crystal  symmetry  case  measured  functional  result
HfSiCSn  P3m1, trigonal  -  -  DFT-r2SCAN  lowest optical phonon frequency at Γ (imaginary shown as negative) 26.12 cm-1
LaThN2  R-3m, rhombohedral  -  -  DFT-r2SCAN  5d orbital population per La atom (occupied states) 1.6; barycentre of the filled part of the La 5d band referenced to the Fermi energy -2.43 eV; 4f orbital population per La atom (occupied states) 0.2; barycentre of the filled part of the La 4f band referenced to the Fermi energy -2.45 eV; 6d orbital population per Th atom (occupied states) 1.8; barycentre of the filled part of the Th 6d band referenced to the Fermi energy -3.16 eV
Nowotny–Juza LiZnP  -  -  a = 5.751 Å (powder, X-ray diffraction)  RPBE  cell parameter a 5.814 Å
FrAuBr2Cl  I4/mmm  -  -  r²SCAN+rVV10  electron effective mass for density of states calculations 1.5 mₑ; CB effective density of states at 300 K 4.6e+19 per cm³; E_CB2 − E_CB1 2.71 eV; hole effective mass m_p* 0.19 mₑ; m_dh* 0.83 mₑ; N_V (300 K) 1.9e+19 per cm³
LaTe3  Cmcm, orthorhombic  -  -  r²SCAN+rVV10  ε″ (interband, 0.5 eV) 33; ε″ (interband, 0.75 eV) 24; ε″ (interband, 1 eV) 8.4; ε″ (interband, 1.25 eV) 4.5; ε″ (interband, 1.5 eV) 2.9; ε″ (interband, 2 eV) 2.0
CuMgF5  P2_1/c, monoclinic  -  -  DFT-r2SCAN  atomic volume 11.4 Å^3/atom
Sr3Ga2S6  C2/c, monoclinic  -  -  DFT-r2SCAN  elastic tensor component C44 19.7 GPa; elastic tensor component C55 26.3 GPa; elastic tensor component C66 15.2 GPa; elastic tensor component C15 -0.3 GPa; elastic tensor component C25 -2.3 GPa; elastic tensor component C35 -2.7 GPa
La3Ir4Sn4  I-43m, cubic  -  -  DFT-r2SCAN  elastic tensor component C11 149 GPa; elastic tensor component C12 110 GPa; elastic tensor component C44 50.2 GPa
chalcopyrite ZnGeAs2  -  -  band gap 1.15 eV (chalcopyrite, at Γ), band gap 1.15 eV  DFT-HSE06  calculated minimum direct band gap 1.04 eV; calculated band gap with SOC 0.97 eV
La4VOSe6  P63mc  -  -  DFT-HSE06  calculated minimum direct band gap 2.92 eV
Sc5AsS5  C2/m, monoclinic  -  -  DFT-r2SCAN  λ_dip (reflectance) 720 nm; reflectance R(λ_dip) 8 %
ordered Si0.5Ge0.5  R3, rhombohedral  pressurized to 2.5 GPa  -  GAM  atomic volume 19.6 Å^3/atom
SrNi(SO4)2  R-3  at 300 K  -  r²SCAN+U  phonon frequency below which 50% of the heat is carried 66 cm-1; phonon frequency below which 90% of the heat is carried 198 cm-1
C10H12Cl2CuN4O2  P-1, triclinic  -  -  r²SCAN+rVV10  electron effective mass for density of states calculations 17 mₑ; CB effective density of states at 300 K 1.7e+21 per cm³; E(next same-spin CB) − E(lowest CB) 0.95 eV; hole effective mass m_p* 18 mₑ; m_dh* 8.5 mₑ; N_V (300 K) 6.3e+20 per cm³
Na3CaMg3AlF14  R-3m, rhombohedral  -  -  r²SCAN shifted to the HSE06 gap  n(E ⊥ c) at 589 nm 1.37; index of refraction for c-polarized light (589 nm) 1.38
CaMg2LaAg4  R-3m  neutral Ca vacancy, 32-atom cell  -  DFT (LDA)  density of states within about 0.4 eV of the Fermi energy 0.559 states/eV per atom